Computed values

[r²SCAN+rVV10] AgLaGeTe3 (#11): bulk over shear modulus = 1.65, longitudinal sound speed = 3.30 km/s, transverse sound speed = 1.91 km/s, mean sound speed = 2.12 km/s, Debye temperature = 205 K, minimum lattice thermal conductivity = 0.42 W/(m K)
[r²SCAN+U+rVV10] MoC4O4F6 (P-1): bulk over shear modulus = 2.17, longitudinal sound speed = 2.90 km/s, transverse sound speed = 1.55 km/s, mean sound speed = 1.73 km/s, Debye temperature = 222 K, minimum lattice thermal conductivity = 0.62 W/(m K)
[r2SCAN] Mo2TaB4 (#71) (remark: metallic, and in good metals electrons carry most of the heat): bulk over shear modulus = 1.49, longitudinal sound speed = 7.78 km/s, transverse sound speed = 4.63 km/s, mean sound speed = 5.12 km/s, Debye temperature = 713 K, minimum lattice thermal conductivity = 2.1 W/(m K)
[r²SCAN+rVV10] chalcopyrite AgInSe2 (I-42d): bulk over shear modulus = 4.40, longitudinal sound speed = 3.50 km/s, transverse sound speed = 1.46 km/s, mean sound speed = 1.65 km/s, Debye temperature = 163 K, minimum lattice thermal conductivity = 0.39 W/(m K); vs measured: longitudinal speed of sound 3.296 km/s (tetragonal chalcopyrite, ceramic, ultrasonic resonance interference), transverse speed of sound 1.51 km/s (by ultrasonic resonance interference, on a polycrystal), mean speed of sound 1.707 km/s (polycrystal), Debye temperature 138 K (chalcopyrite, single crystal)
[r2SCAN] La2Ag (I4/mmm) (remark: metallic, and in good metals electrons carry most of the heat): bulk over shear modulus = 1.88, longitudinal sound speed = 3.05 km/s, transverse sound speed = 1.70 km/s, mean sound speed = 1.89 km/s, Debye temperature = 179 K, minimum lattice thermal conductivity = 0.36 W/(m K)
[r2SCAN] Cu5Sc4Sr (#123) (remark: metallic, and in good metals electrons carry most of the heat): bulk over shear modulus = 2.17, longitudinal sound speed = 4.86 km/s, transverse sound speed = 2.59 km/s, mean sound speed = 2.90 km/s, Debye temperature = 327 K, minimum lattice thermal conductivity = 0.80 W/(m K)
[r2SCAN] Sc3Zr3CuTe2 (P-62m) (remark: metallic, and in good metals electrons carry most of the heat): bulk over shear modulus = 1.74, longitudinal sound speed = 5.09 km/s, transverse sound speed = 2.91 km/s, mean sound speed = 3.23 km/s, Debye temperature = 343 K, minimum lattice thermal conductivity = 0.77 W/(m K)
[r2SCAN] In3ZnSr3 (#12) (remark: metallic, and in good metals electrons carry most of the heat): bulk over shear modulus = 2.04, longitudinal sound speed = 3.33 km/s, transverse sound speed = 1.81 km/s, mean sound speed = 2.02 km/s, Debye temperature = 190 K, minimum lattice thermal conductivity = 0.38 W/(m K)
[r2SCAN] Mg3Si2As4 (#15): bulk over shear modulus = 1.75, longitudinal sound speed = 5.13 km/s, transverse sound speed = 2.92 km/s, mean sound speed = 3.25 km/s, Debye temperature = 354 K, minimum lattice thermal conductivity = 0.82 W/(m K)
[r2SCAN] AlZn3Hf2 (#25) (remark: metallic, and in good metals electrons carry most of the heat): bulk over shear modulus = 1.40, longitudinal sound speed = 5.01 km/s, transverse sound speed = 3.03 km/s, mean sound speed = 3.35 km/s, Debye temperature = 390 K, minimum lattice thermal conductivity = 0.94 W/(m K)
[r²SCAN+rVV10] Bi3Te2Se (P-3m1) (remark: metallic, and in good metals electrons carry most of the heat): bulk over shear modulus = 1.73, longitudinal sound speed = 2.73 km/s, transverse sound speed = 1.56 km/s, mean sound speed = 1.73 km/s, Debye temperature = 160 K, minimum lattice thermal conductivity = 0.31 W/(m K)
[r²SCAN+rVV10] C8H20N6O4S2 (P-1): bulk over shear modulus = 1.86, longitudinal sound speed = 4.49 km/s, transverse sound speed = 2.51 km/s, mean sound speed = 2.80 km/s, Debye temperature = 403 K, minimum lattice thermal conductivity = 1.2 W/(m K)
[r2SCAN] Zn7Mg (#225) (remark: metallic, and in good metals electrons carry most of the heat): bulk over shear modulus = 5.13, longitudinal sound speed = 3.79 km/s, transverse sound speed = 1.49 km/s, mean sound speed = 1.69 km/s, Debye temperature = 203 K, minimum lattice thermal conductivity = 0.62 W/(m K)
[r2SCAN] YCoC6N6 (#194): bulk over shear modulus = 3.56, longitudinal sound speed = 6.85 km/s, transverse sound speed = 3.10 km/s, mean sound speed = 3.49 km/s, Debye temperature = 371 K, minimum lattice thermal conductivity = 0.92 W/(m K)
[r2SCAN] SnK4O4 (#2): bulk over shear modulus = 2.46, longitudinal sound speed = 4.36 km/s, transverse sound speed = 2.24 km/s, mean sound speed = 2.51 km/s, Debye temperature = 275 K, minimum lattice thermal conductivity = 0.67 W/(m K)
[r2SCAN] PuSrO4 (#12): bulk over shear modulus = 3.18, longitudinal sound speed = 4.87 km/s, transverse sound speed = 2.29 km/s, mean sound speed = 2.58 km/s, Debye temperature = 322 K, minimum lattice thermal conductivity = 0.92 W/(m K)